ZnO (zinc(II) oxide) (Pm-3n) / r2SCAN / EFG V$_{zz}$ (Zn): -5.26 ×10²¹ V/m² / Zn-site field-gradient asymmetry parameter: 0.00 / absolute value of eQV_zz/h at the zinc nucleus: 15.5 MHz / highest-frequency Zn NQR line: 4.65 MHz / EFG V$_{zz}$ (O): 0.94 ×10²¹ V/m² / O-site field-gradient asymmetry parameter: 0.00 [measured: ZnO (P63mc): quadrupole coupling 2.406 MHz (for Zn, for ⁶⁷Zn, at 296 K, by nuclear magnetic resonance, on a single crystal)]
CoSbS$_{3}$ (Pnma) / r2SCAN / EFG V$_{zz}$ (Co): -2.24 ×10²¹ V/m² / Co-site field-gradient asymmetry parameter: 0.03 / absolute value of eQV_zz/h at the cobalt nucleus: 22.7 MHz / highest-frequency Co NQR line: 4.87 MHz / EFG V$_{zz}$ (Sb): -23.2 ×10²¹ V/m² / Sb-site field-gradient asymmetry parameter: 0.19
Li3SbS4 (Pmn21) / r2SCAN / EFG V$_{zz}$ (Sb): 0.77 ×10²¹ V/m² / Sb-site field-gradient asymmetry parameter: 0.15 / absolute value of eQV_zz/h at the antimony nucleus: 10.2 MHz / highest-frequency Sb NQR line: 3.03 MHz
CaScOsO$_{6}$ (P-31c) / r2SCAN / EFG V$_{zz}$ (Ca): -0.71 ×10²¹ V/m² / Ca-site field-gradient asymmetry parameter: 0.00 / absolute value of eQV_zz/h at the calcium nucleus: 0.696 MHz / highest-frequency Ca NQR line: 0.149 MHz / EFG V$_{zz}$ (Sc): 1.53 ×10²¹ V/m² / Sc-site field-gradient asymmetry parameter: 0.00
Rb$_{2}$Fe$_{4}$O$_{7}$ (P-31m) / r²SCAN+U / EFG V$_{zz}$ (Rb): -8.35 ×10²¹ V/m² / Rb-site field-gradient asymmetry parameter: 0.00 / absolute value of eQV_zz/h at the rubidium nucleus: 27.0 MHz / highest-frequency Rb NQR line: 13.5 MHz
Hf$_{3}$PSe$_{3}$ (I4$_{1}$32) / r2SCAN / EFG V$_{zz}$ (Se): 8.92 ×10²¹ V/m² / Se-site field-gradient asymmetry parameter: 0.01
Na$_{4}$MgU$_{3}$N$_{8}$ (R-3m) / r2SCAN / EFG V$_{zz}$ (Mg): 1.17 ×10²¹ V/m² / Mg-site field-gradient asymmetry parameter: 0.00 / absolute value of eQV_zz/h at the magnesium nucleus: 5.61 MHz / highest-frequency Mg NQR line: 1.68 MHz / EFG V$_{zz}$ (U): 74.8 ×10²¹ V/m² / U-site field-gradient asymmetry parameter: 0.68
LiAg2VS4 (I-42m) / r2SCAN / EFG V$_{zz}$ (Li): 0.097 ×10²¹ V/m² / Li-site field-gradient asymmetry parameter: 0.00 / absolute value of eQV_zz/h at the lithium nucleus: 0.094 MHz / highest-frequency Li NQR line: 0.047 MHz / EFG V$_{zz}$ (Ag): -2.66 ×10²¹ V/m² / Ag-site field-gradient asymmetry parameter: 0.00